DFT results

Rh3Pt3Sn2Bi4 [P-3m1] by r²SCAN+rVV10 → volume 21 Å³/atom
Rb<sub>2</sub>Au<sub>2</sub>TiS<sub>4</sub> [P4<sub>2</sub>/mcm, No. 132] by r²SCAN+rVV10 → volume 25 Å³/atom
Rb2SrCdSb2 [P-4m2] by PET-OMAD-S (machine-learned potential) → volume 37 Å³/atom
C<sub>30</sub>H<sub>44</sub>S<sub>4</sub> [P-1, No. 2] by r²SCAN+rVV10 → volume 9 Å³/atom
L12 TiCo<sub>3</sub> [Pm-3m, No. 221], uniaxially strained by +1.5% along [111] by r2SCAN meta-GGA (remark: doubtful) → volume 12 Å³/atom; vs observed: unstrained TiCo3 (Pm-3m): volume = 11.38 Å³/atom (diffraction)
CsH2N [Cm] by DFT-LDA → volume 17 Å³/atom
ordered KSi<sub>0.5</sub>Ge<sub>0.5</sub>H<sub>3</sub> [Pm, No. 6] by DFT (PBEsol) → volume 16 Å³/atom
Nb<sub>5</sub>Pb [Cmmm, No. 65] by r2SCAN meta-GGA → volume 19 Å³/atom
rhombohedral KNbO3 [R3m], -2% biaxial strain in the (11-20) plane by PET-OMat-S (machine-learned potential) → volume 13 Å³/atom; vs observed: unstrained KNbO3 (P4mm): volume = 12.98 Å³/atom (diffraction)
CuHg<sub>2</sub>GaTeS<sub>3</sub> [P1, No. 1] by r2SCAN meta-GGA → volume 24 Å³/atom
L12 FePd<sub>3</sub>, non-spin-polarized by MS1 → volume 14 Å³/atom
Cs<sub>2</sub>Rb<sub>2</sub>KCuSb<sub>2</sub> [R-3m, No. 166] by r2SCAN meta-GGA → volume 41 Å³/atom
NbRuSi [I4mm, No. 107] by r2SCAN meta-GGA → volume 14 Å³/atom
Ni2Pd5 [I4/mmm] by r2SCAN meta-GGA → volume 14 Å³/atom
Rb<sub>2</sub>Sn<sub>2</sub>Ge<sub>2</sub>O<sub>7</sub> [P-3m1, No. 164] by r2SCAN meta-GGA → volume 18 Å³/atom
MgV2O2F8 [C2/m], at 1 GPa by rev-vdW-DF2 → volume 14 Å³/atom
ordered LaCu<sub>2</sub>In<sub>0.5</sub>Ga<sub>1.5</sub> [P-4m2, No. 115] by r2SCAN meta-GGA → volume 19 Å³/atom
ordered CuGa<sub>0.5</sub>Al<sub>0.5</sub>SeS [C2, No. 5] by r2SCAN meta-GGA → volume 20 Å³/atom
HfVO<sub>4</sub> [C2/m, No. 12] by r²SCAN+U → volume 13 Å³/atom
Sr<sub>2</sub>HfSnSe<sub>6</sub> [P4mm, No. 99] by DFT (PBEsol) → volume 29 Å³/atom
Mg3VO4 [Pm-3m] by r²SCAN+U → volume 10 Å³/atom
Zn4Si3GeN8 [P1], at 6 GPa by DFT (PBEsol) → volume 10 Å³/atom
AlB<sub>4</sub>N<sub>5</sub> [I-4m2, No. 119], uniaxially strained by +2% along [110] by PET-MAD-S 1.6 (machine-learned potential) → volume 7 Å³/atom
CaMg<sub>5</sub>Zn<sub>3</sub>P<sub>6</sub> [P31m, No. 157] by r2SCAN meta-GGA → volume 19 Å³/atom